{"formula": "Li₆PBi", "sg": "P-6m2", "xc": "PBE+D3(BJ)", "remark": "without LO-TO splitting", "highest phonon wavenumber at q = 0 (without LO–TO splitting) [cm⁻¹]": 510}
{"formula": "vanadium ferrite", "sg": "Fd-3m", "xc": "r2SCAN", "density [g/cm3]": 5.08, "formation energy ΔEcp relative to the most competing phases [meV atom⁻¹]": 63, "E_coh [eV/atom]": 5.54, "density of states at the Fermi level [per eV per atom]": 0.33}
{"formula": "iron diantimonide", "case": "(001) slab, approximately 8 Å thick", "xc": "PBE", "work function φ [eV]": 4.29}
{"formula": "LiAgAu2Br8", "sg": "P-1", "xc": "PBE+D3(BJ)", "atomic volume [Å^3/atom]": 26.7}
{"formula": "LaHf4Zn8", "sg": "P6/mmm", "xc": "PBEsol", "density [g/cm3]": 10.07, "density of states at the Fermi level [per eV per atom]": 0.71}
{"formula": "body-centered cubic elemental tantalum", "case": "+0.5% biaxial strain parallel to (001)", "xc": "r2SCAN", "density of states within about 0.2 eV of the Fermi energy [states/eV per atom]": 1.258, "mean Fermi speed [10⁵ m/s]": 6.148, "isotropically averaged Drude plasma energy [eV]": 8.816, "free-carrier plasma energy in the ab plane [eV]": 8.768, "ωp ∥ c [eV]": 8.910, "direction-averaged resistivity scaling figure of merit (ρ0λ) [10⁻¹⁶ Ω m²]": 4.351, "measured": "unstrained Ta (Im-3m): plasma energy 6.2 eV, plasma energy 7.2 eV (295 K, Drude fit)"}
{"formula": "aluminium orthovanadate", "sg": "P3₁21", "xc": "r2SCAN", "density [g/cm3]": 2.54, "E_coh [eV/atom]": 6.09}
{"formula": "OsTa", "sg": "Pmma", "xc": "PBE", "formation enthalpy [eV/atom]": -0.23}
{"formula": "KTa3O5F6", "sg": "P-6", "xc": "a learned potential, harmonic, on a structure that the potential relaxed and DFT didn't", "lowest zone-center optical phonon frequency (MLIP, imaginary shown as negative) [cm⁻¹]": -68, "ω_max(Γ) (MLIP, no LO-TO splitting) [cm⁻¹]": 967, "lowest phonon frequency at cell-doubling wavevectors from a machine-learning potential (negative if imaginary) [cm⁻¹]": -67, "frequency of the most unstable phonon mode with a machine-learned interatomic potential (negative, or 0 if all modes are stable) [cm⁻¹]": -68, "highest phonon frequency from a machine-learned interatomic potential [cm⁻¹]": 990}
{"formula": "TiZrAs", "sg": "Pnma", "xc": "r2SCAN", "density [g/cm3]": 6.68, "formation energy ΔEcp relative to the most competing phases [meV atom⁻¹]": -81, "E_coh [eV/atom]": 5.51, "density of states at the Fermi level [per eV per atom]": 0.59}
{"formula": "ordered AlP₀.₅As₀.₅", "sg": "P3m1", "xc": "GW (G0W0@PBE)", "calculated smallest direct gap [eV]": 2.670}
{"formula": "cubic gallium(III) antimonide", "xc": "PBEsol", "calculated Vickers hardness (empirical relation) [GPa]": 4.661, "speed of sound (longitudinal, polycrystalline) [km/s]": 4.086, "shear sound speed (polycrystalline) [km/s]": 2.354, "θD from elastic constants [K]": 254.6, "measured": "hardness 450 kgf/mm² (zincblende), longitudinal speed of sound 4.26 km/s (298 K), transverse speed of sound 2.52 km/s, Debye temperature 266 K (zincblende, 300 K)"}
{"formula": "zirconium(IV) telluride", "sg": "P-3m1", "case": "2D form, 2 layers thick", "xc": "LDA", "cleaving energy [J m-2]": 0.37}
{"formula": "ReSSe", "sg": "P-3m1", "case": "2D form, 3 layers thick", "xc": "PBE+D3(BJ)", "cleaving energy [J m-2]": 0.68}
{"formula": "In₂ScCl₄F", "sg": "P4/mmm", "xc": "r2SCAN+rVV10 with independent particles and HSE06's gap", "ion-clamped dielectric constant within the independent-particle approximation (IPA)": 4.20, "variation of the optical absorption onset with polarisation [eV]": 0.77, "maximum theoretical power conversion efficiency (PCE) of a solar absorber layer 500 nm thick [%]": 8.3, "optical absorption coefficient α at 589 nm [per μm]": 0.00}
{"formula": "Hf2Ge", "sg": "I4/mcm", "xc": "PBEsol", "a-axis lattice constant [Å]": 6.545, "lattice parameter c [Å]": 5.262, "density [g/cm3]": 12.66, "mean distance to the closest neighbouring atom [Å]": 2.745, "measured": "a = 6.595 Å (polycrystal, powder X-ray diffraction)"}
{"formula": "Zn4Ni3Co2Se9", "sg": "C2", "xc": "r2SCAN", "density [g/cm3]": 5.43, "formation energy ΔEcp relative to the most competing phases [meV atom⁻¹]": 61, "E_coh [eV/atom]": 3.39}
{"formula": "ordered ReO3-type ZrFeF₆", "xc": "r2SCAN", "density [g/cm3]": 3.22, "formation energy ΔEcp relative to the most competing phases [meV atom⁻¹]": 27, "E_coh [eV/atom]": 5.34}
{"formula": "SrPt4Si4", "sg": "P42/nmc", "xc": "r2SCAN", "formation enthalpy [eV/atom]": -0.74}
{"formula": "ordered In₀.₂₅Ga₀.₅Al₀.₂₅As", "sg": "P-4m2", "case": "using the InGa₂AlP₄ cell parameters", "xc": "PBE+D3", "calculated smallest direct gap [eV]": 1.009}
{"formula": "zincblende aluminum monophosphide", "sg": "F-43m", "case": "-1.2% biaxial strain parallel to (001)", "xc": "PBEsol", "speed of sound (longitudinal, polycrystalline) [km/s]": 7.993, "shear sound speed (polycrystalline) [km/s]": 4.384, "θD from elastic constants [K]": 534.4, "measured": "unstrained AlP (F-43m): Debye temperature 687 K (300 K)"}
{"formula": "Rh₇Sc₅Pr₄O₂₄", "sg": "P-1", "xc": "r2SCAN", "atomic volume [Å^3/atom]": 11.4}
{"formula": "ordered In₀.₅Ga₀.₅Se₀.₅Te₀.₅", "case": "2D form, bilayer, parallel stacking, Se above a hollow site", "xc": "rev-vdW-DF2", "interlayer binding energy Eb of the two sheets [J m-2]": 0.251}
{"formula": "BiY₂Sb", "sg": "R-3m", "xc": "r2SCAN", "atomic volume [Å^3/atom]": 30.7}